## Y4Ba3O9 in R3
SevenNet-l3i5 (machine-learned potential) results
volume: 17.6 Å³/atom

## AgCoAs in Pnma
r2SCAN+rVV10 results
volume: 14.8 Å³/atom

## D019 WCo3 in P63/mmc, -2.4% biaxial strain in the (0001) plane
HSEsol results
remark: doubtful
volume: 10.8 Å³/atom
measured: unstrained WCo3 (P63/mmc): volume = 11.69 Å³/atom (diffraction)

## Mg3SbO in Pm-3m
r2SCAN+rVV10 results
volume: 16.8 Å³/atom

## sinoite (disilicon dinitride oxide), -3% biaxial strain in the (010) plane
GGA-PBEsol results
volume: 11.4 Å³/atom
measured: unstrained Si2N2O (Cmc21): volume = 11.70 Å³/atom (diffraction)

## Li2CuSn in F-43m
r²SCAN results
volume: 15.3 Å³/atom
measured: volume = 15.49 Å³/atom (diffraction)

## Ni2RhSc3SiGe2 in Amm2
GGA-PBEsol results
volume: 15.1 Å³/atom

## PbY6Ge3Si4 in P1, -4.5% biaxial strain in the (001) plane
r²SCAN results
volume: 21.0 Å³/atom

## C13H12N4O4 in P21
r2SCAN+rVV10 results
volume: 9.2 Å³/atom

## SnSrN2 in I-42d
r²SCAN results
volume: 17.0 Å³/atom

## Cs2NaLi3Sb2 in Pm
r2SCAN+rVV10 results
volume: 32.9 Å³/atom

## Ir2CrMo in P4/mmm
r²SCAN results
volume: 14.2 Å³/atom

## thiourea (CH4N2S) in Pnma, at 4.5 GPa
r2SCAN+D3(BJ) results
volume: 8.6 Å³/atom
measured: CH4N2S (Pnma) at ambient pressure: volume = 11.27 Å³/atom (diffraction)

## Ga4Se3S in P63mc, -1.2% biaxial strain in the (0001) plane
SevenNet-0+D3(BJ) (machine-learned potential) results
volume: 23.5 Å³/atom

## MnAgCsTe2 in Cmme
r2SCAN+rVV10 results
volume: 33.6 Å³/atom

## CuPt2Mg in I4/mmm
r²SCAN results
volume: 14.4 Å³/atom

## Cr4Ti2Ge3C3 in C2/c
r²SCAN results
volume: 12.0 Å³/atom

## Ni2Fe5 in I4/mmm
r²SCAN results
volume: 11.5 Å³/atom

## Au2CuO4 in I41/a
r2SCAN+U results
volume: 15.2 Å³/atom

## Y2CrN3 in Immm
GGA-PBEsol results
volume: 12.3 Å³/atom

## Ta3NbGe2C2 in P3m1
r²SCAN results
volume: 14.2 Å³/atom

## Na2Mn2(C2O4)(SO3)2·2H2O in C2/c
r2SCAN+U+rVV10 results
volume: 11.5 Å³/atom
measured: volume = 11.71 Å³/atom (296 K, diffraction)

## GaAl7As8 in Pmm2
GGA-PBEsol results
volume: 22.9 Å³/atom

## Au2IrLa6 in P21/c
r²SCAN results
volume: 32.7 Å³/atom